Computed values

Au5Mn2 in C2/m
functional: r²SCAN
remark: metallic, and in good metals electrons carry most of the heat
electronic thermal conductivity by Wiedemann Franz at 300 K (PBEsol): 67 W/(m K)
bulk over shear modulus: 3.54
longitudinal sound speed: 3.50 km/s
transverse sound speed: 1.59 km/s
mean sound speed: 1.79 km/s
Debye temperature: 208 K
minimum lattice thermal conductivity: 0.56 W/(m K)

CuO8P2SrZn in P-1
functional: r²SCAN
distance to the next valence band of its spin: 0.26 eV

GaLi2Rh in P2_1/m
functional: PET-OMAD-S (machine-learned potential)
volume: 13.5 Å³/atom
experimental value: GaLi2Rh (F-43m): volume 13.72 Å³/atom (diffraction)

MgRhF6 in R-3
functional: r²SCAN
field gradient Vzz (Mg): -0.174 ×10²¹ V/m²
field gradient's asymmetry (Mg): 0.00
quadrupole coupling size (Mg): 0.837 MHz
highest NQR line (Mg): 0.251 MHz
field gradient Vzz (Rh): 23.7 ×10²¹ V/m²
field gradient's asymmetry (Rh): 0.00

O8P2RhSr in C2/m
functional: r²SCAN
energy above hull: 28 meV/atom
cohesive energy: 5.32 eV/atom
density: 4.16 g/cm³

molybdenite (moly disulfide) in P6_3/mmc, interstitial carbon
functional: r2SCAN+rVV10 with HSE06 band edges
unpaired electrons (charge -1): 1
unpaired electrons (charge -2): 0.00

As4Pd3ScSr2 in P-4m2
functional: r²SCAN
electrons per atom (filled shells, Sc 3d): 1.9
band centre from the Fermi level (filled shells, Sc 3d): -2.07 eV
electrons per atom (filled shells, Pd 4d): 9.3
band centre from the Fermi level (filled shells, Pd 4d): -3.27 eV
electrons per atom (filled shells, As 4s): 1.7
band centre from the Fermi level (filled shells, As 4s): -11.17 eV

InP in F-43m, Mo migration by the interstitial mechanism, zinc-blende, charge +1, unpaired electrons: 5
functional: r²SCAN
remark: The test that the top is a first-order saddle didn't settle
migration barrier (in all three dimensions): 1.00 eV